crystal; space group; case; method; remark; result; measured
CsNaCuP; P2_1/m, #11; -; MACE-MPA-0 (machine-learned potential); -; bulk modulus 21 GPa; -
FePd7; Fm-3m, #225; neutral nitrogen at an interstitial site (N_i), supercell of 32 atoms; HSE06; -; "density of states within about 0.4 eV of the Fermi level 0.580 states/eV per atom; spin polarisation near the Fermi level -52.92 %; net spin moment of the cell 22.02 μB; largest spin moment on one atom 3.883 μB"; -
Gd3WO6(BO3); P6_3, #173; -; r²SCAN; -; "sizes of spin moments (with spin-orbit coupling, Gd) 6.83 μB; net spin moment (with spin-orbit coupling) 6.97 μB per formula unit"; -
RbBa2(N3)5; P2/c, #13; -; r²SCAN; -; "electron Frohlich coupling 6.86; hole Frohlich coupling 11.2; mean longitudinal polar phonon 28 meV"; -
CaPdGa2Si; Cmcm, #63; -; r²SCAN; -; "elastic constant (C11) 112 GPa; elastic constant (C12) 80.6 GPa; elastic constant (C13) 69.3 GPa; elastic constant (C22) 136 GPa; elastic constant (C23) 48.1 GPa; elastic constant (C33) 138 GPa"; -
Y5NiIr4; P4/mmm, #123; -; r²SCAN; -; "states at the Fermi level per eV per atom of its element (Y 4d) 0.27; states at the Fermi level per eV per atom of its element (Ni 3d) 0.54; states at the Fermi level per eV per atom of its element (Ir 5d) 0.41"; -
La2O3; R-3; -; r²SCAN; -; "shear modulus 45.1 GPa; Young's modulus 116 GPa; Poisson ratio 0.29; density 5.73 g/cm³; hydrostatic bulk modulus 84.8 GPa; universal anisotropy index 0.47"; "La2O3 (P-3m1): bulk modulus = 113 GPa (powder, high-pressure equation of state); La2O3 (hexagonal, P-3m1): density = 6.57 g/cm³ (theoretical density)"
Ti4ZnAl3; P4/mmm; -; r²SCAN; -; "mean Bader charge (Ti) 0.84 e; mean Bader charge (Zn) -1.01 e; mean Bader charge (Al) -0.78 e"; -
Y3AsSe2; Immm, #71; -; r²SCAN with the coupling to phonons; -; Sommerfeld coefficient γ in r2SCAN, with any correction for spin-orbit coupling 7.61 mJ/(mol K²); -
monoclinic HfO2; -; carbon atom occupying an oxygen lattice site paired with fluorine at an interstitial site (C_O–F_i); HSE06; "the host may rearrange around C_O–F_i(-1); C_O–F_i can rearrange into a lower defect"; "metastable transition level above valence band (-1/-2) 4.37 eV; metastable transition level below conduction band (-1/-2) 1.32 eV"; -
BaLa2In2S7; Pbam; -; r²SCAN; -; "field gradient Vzz (Ba) 0.86 ×10²¹ V/m²; field gradient's asymmetry (Ba) 0.81; quadrupole coupling size (Ba) 4.93 MHz; highest NQR line (Ba) 2.72 MHz; field gradient Vzz (La) -8.32 ×10²¹ V/m²; field gradient's asymmetry (La) 0.84"; -
TiCrC2; R-3m, #166; -; r²SCAN; -; volume 9.4 Å³/atom; -
Na2AgAuTe2; P-6m2, #187; -; r²SCAN; -; energy of formation -0.62 eV/atom; -
Sr2AlVO5; Ima2; -; r²SCAN+U; -; "vibrational free energy (50 K) 65 meV/atom; vibrational free energy (100 K) 64 meV/atom; vibrational free energy (200 K) 55 meV/atom; vibrational free energy (298 K) 38 meV/atom; vibrational free energy (600 K) -50 meV/atom; vibrational free energy (1000 K) -222 meV/atom"; -
Ag3US4; P2/c, #13; -; r²SCAN; -; net moment 0.00 μB/atom; -
Mg2Zn3S3Te2; R3m; neutral Zn-on-Te antisite (next to 4 Zn), 30-atom cell; HSE06; -; "theoretical widest gap near the Fermi level 1.052 eV; theoretical gap between filled and empty levels 1.052 eV"; -
Ba2Cu2CoAmO7; Pmmm, #47; -; HSE06; -; theoretical gap of one spin 2.35 eV; -
ZnSb2O6; P4_2/mnm, #136; (100) surface plane; r²SCAN; -; surface energy 1.33 J/m2; -
YCu2O4; C2/c; -; HSE06; -; theoretical band gap 1.84 eV; -
ReGaGe; I4mm, #107; -; r²SCAN; -; "field gradient Vzz (Re) -15.0 ×10²¹ V/m²; field gradient's asymmetry (Re) 0.00; quadrupole coupling size (Re) 703 MHz; highest NQR line (Re) 211 MHz; field gradient Vzz (Ga) -4.50 ×10²¹ V/m²; field gradient's asymmetry (Ga) 0.00"; -
tetragonal double perovskite Ba2YTaO6; -; (001) surface plane; r²SCAN; -; surface energy 1.14 J/m2; -
Rb7NbAs4; Pmn2_1, #31; -; r²SCAN+rVV10; -; "nearest neighbours (Nb–As) 2.49 Å; nearest neighbours (Rb–As) 3.28 Å; nearest neighbours (Rb–Rb) 3.39 Å"; -
ordered MgSe0.5S0.5; R-3m, #166; -; HSE06; -; "lattice thermal conductivity along a at 300 K by the Boltzmann equation in HSE06 5.06 W/(m K); lattice thermal conductivity along b at 300 K by the Boltzmann equation in HSE06 5.06 W/(m K); lattice thermal conductivity along c at 300 K by the Boltzmann equation in HSE06 5.03 W/(m K); free path beyond which half of the heat is carried at 300 K by the Boltzmann equation in HSE06 13.4 nm; mean lattice thermal conductivity with one isotope of each element at 300 K by the Boltzmann equation in HSE06 5.19 W/(m K); share of the heat-carrying phonons' scattering that is by four-phonon collisions at 300 K by the Boltzmann equation in HSE06 11.9 %"; -
CsSb2F7; C2/c, #15; (100) surface plane, terminated by a half-occupied layer of Cs, with F beneath, from the bulk band edges; HSE06; -; surface ionization energy 5.70 eV; -
BaAu2P4 (011) [Fddd] deposited on La2Pd2O5 (100) [P4_2/m]; -; -; r²SCAN+rVV10 with HSE06 band edges; -; "valence offset (film less substrate) 1.93 eV; conduction offset (film less substrate) -0.17 eV"; -
La6BiTe5; C2/m, #12; -; r²SCAN+rVV10; -; "plasma frequency 4.07 eV; rms Fermi velocity 5.88 ×10⁵ m/s; resistivity times mean free path 18.2 ×10⁻¹⁶ Ω m²; lowest plasma frequency 3.95 eV; highest plasma frequency 4.20 eV; resistivity times mean free path along best axis 17.5 ×10⁻¹⁶ Ω m²"; -
Cu2ZnSiSeS3; Cm; holes; HSE06 with spin–orbit coupling; -; highest power factor over relaxation time (with a coefficient of at least 100 microvolt per K, 300 K) 18 ×10¹⁰ W/(m K² s); -
Hf2ZnN; P63/mmc; (0001) surface; r²SCAN; -; surface energy 1.88 J/m2; -
Ba20Ga5Ir7O44; Pm, #6; -; r²SCAN; -; volume 16.1 Å³/atom; -
Ba3BeN2Se; P4/mmm, #123; -; MACE-MPA-0 (machine-learned potential); -; lowest optical phonon at the zone centre (negative if imaginary) -127.7 cm⁻¹; -
K2CeSc2Se6; C2/m, #12; -; r²SCAN with spin–orbit coupling; -; "valence spin splitting 0.00 meV; valence spin splitting coefficient α 0.00 eV Å; conduction spin splitting 0.00 meV; conduction spin splitting coefficient α 0.00 eV Å"; -
fibrous red phosphorus (P); -; p-type transport; HSE06 with spin–orbit coupling; -; "Seebeck coefficient at 900 K (doping 1e+18 per cm³) 715 μV/K; Seebeck coefficient at 900 K (doping 1e+19 per cm³) 517 μV/K; Seebeck coefficient at 900 K (doping 1e+20 per cm³) 321 μV/K; Seebeck coefficient at 900 K (doping 1e+21 per cm³) 137 μV/K"; -